Laboratory data

| composition | unit cell volume, experimental |
|---|---|
| CeB6 (Pm-3m, 7 atoms per cell, polycrystal) | 71.05 Å³, or 10.15 Å³ per atom |
| PuSn3 (Pm-3m, Z = 1) | 99.25 Å³, or 24.81 Å³ per atom |
| NaVO2F2 (P21, 12 atoms per cell, diffraction) | 155.6 Å³, or 12.96 Å³ per atom |
| Ni(OH)2 (CdI2 type, P-3m1, Z = 1) | 38.89 Å³, or 7.78 Å³ per atom |